Computed values

Calculations on LuAgP2S6 [P-31c, No. 163] with r²SCAN with the gap of HSE06, with independent particles yield a largest principal static electronic refractive index n(0) of 2.53 and a WDD single-effective-oscillator energy E_o of 6.3 eV.
Calculations on Hf8C4N3 [C2/m, No. 12] with r²SCAN yield an elastic stiffness C46 of -0.1 GPa.
Calculations on Ti5Zn [P4/mmm, No. 123] with GGA-PBEsol yield a frequency of the lowest Γ-point optical mode (negative values denote imaginary frequencies) of 98.25 cm^-1, a 300 K lattice-scattering resistivity in the basal plane of 69.50 uOhm cm, a ρ_ph(300 K) along c of 96.02 uOhm cm, an e-ph coupling constant of 1.146 and an electron mean free path λ (300 K) of 1.544 nm.
Calculations on monolayer TiS3 supported on Mo(111) with r²SCAN+rVV10 (remark: the sheet didn't stay whole) yield a work of separation without relaxation of 5.36 J m-2, an out-of-plane spacing between the 2D layer and the electrode of 1.57 Å, a contact work function of 4.09 eV and a vacuum level change (sheet-covered minus bare surface) of 0.758 eV.
Calculations on the (331) LiCuPo surface [F-43m, No. 216] with r²SCAN yield a surface energy σ of 0.51 J m-2.
With r²SCAN+rVV10, we obtain for C18H22N4O6 [P-1, No. 2] a ⟨q_Bader⟩(C) of 0.48 e, a ⟨q_Bader⟩(H) of 0.20 e, a ⟨q_Bader⟩(O) of -1.26 e and a ⟨q_Bader⟩(N) of -1.34 e.
With r²SCAN, we obtain for ScPtGa4 [Cmcm, No. 63] an E_form of -0.61 eV per atom.
With r²SCAN+rVV10, we obtain for a neutral indium-site vacancy in InTaSe2 [P-6m2, No. 187] a net moment change per monovacancy (ΔM_vac) of 0.00 μB.
Calculations on amorphous Sn57Zn20Ga14Al9 oxide with r²SCAN+rVV10 (remark: a learned potential made the glass) yield a harmonic vibrational heat capacity per unit mass at 500 K of 0.495 J/(g K) and a harmonic vibrational heat capacity per unit mass at 600 K of 0.512 J/(g K).
Calculations on paramontroseite VO2 [Pnma, No. 62] (+2% uniaxial deformation along [001]) with GGA-PBEsol yield an average volume per atom of 10.5 A^3/atom. In the lab, unstrained VO2 (Pnma) shows a volume of 11.21 Å³/atom (diffraction).
With PET-OMat-S+D3(BJ) (machine-learned potential), we obtain for BeMgSn2P4 [I-42m, No. 121] an E_form of -0.26 eV per atom.
Calculations on KPdAlF6 [P312, No. 149] with r²SCAN yield a closest Al–F contact distance of 1.82 Å, a closest Pd–F contact distance of 2.18 Å and a closest K–F contact distance of 2.65 Å.
Calculations on Yb2TcH6 [Fm-3m, No. 225] with r²SCAN yield a N(E_F) of 1.20 per eV per atom.
Calculations on the O 1s core level of SrZrO3 [P4/mbm] with HSE yield a BE relative to the VBM of 526.22 eV.
With r²SCAN shifted to the HSE06 gap + SOC, we obtain for Sr2MgPuO6 [P2_1/c, No. 14] a refractive index in the long-wavelength limit of 1.95, an ε_∞ of 3.80, a RI at 589 nm of 1.99, a birefringence in the long-wavelength limit of 0.012, a Δn at 589 nm of 0.013 and a ν_d of 37.
Calculations on Nb vacancy in fergusonite YNbO4 [C2/c] with r²SCAN with HSE06 band edges yield an unpaired electron count at charge -5 of 0.00.
With r²SCAN, we obtain for TbIrSi [Pnma, No. 62] an average interband ε₂ between 800 and 2500 nm of 23.
With r²SCAN, we obtain for CrFe5 [C2/m, No. 12] a shortest Fe–Fe distance of 2.46 Å and a closest Cr–Fe contact distance of 2.50 Å.
With r²SCAN shifted to the HSE06 gap + SOC, we obtain for Sr3BiRhO6 [R-3c, No. 167] a direct optical absorption onset E_onset at 1 μm⁻¹ of 2.76 eV, a computed offset of the absorption onset above the band gap of 0.03 eV, a direct optical absorption onset E_onset at 10 μm⁻¹ of 2.96 eV, a direct optical absorption coefficient α at λ = 589 nm of 0.00 per μm and a photovoltaic efficiency limit of a 0.5 μm film from direct optical transitions of 7.6 %.
With r²SCAN, we obtain for PtCu5 [C2/m, No. 12] a ⟨q_Bader⟩(Pt) of -0.72 e and a ⟨q_Bader⟩(Cu) of 0.14 e.
Calculations on P63/mmc Sr(10-11) on P-4m2 AlGaAs2(100) [zincblende (110)] with r²SCAN+rVV10 (remark: this method failed a lab check: work of separation) yield a work of separation (WoS) of 1.51 J m-2.
With HSE12s, we obtain for the (11-20) LaScSe2 surface [R-3m, No. 166] (d_slab = 4.0 Å) (remark: doubtful) a density of states within about 0.2 eV of the Fermi energy of 0.653 states/eV per atom.
With r²SCAN+rVV10, we obtain for YBO3 [Pnma, No. 62] a magnetic moment per atom of 0.00 μB per atom.
Calculations on TlNi2SbO6 [R3, No. 146] with r²SCAN+U yield an ab-plane effective electron mass of 0.28 m_0 and an electron effective mass along c of 0.27 m_0.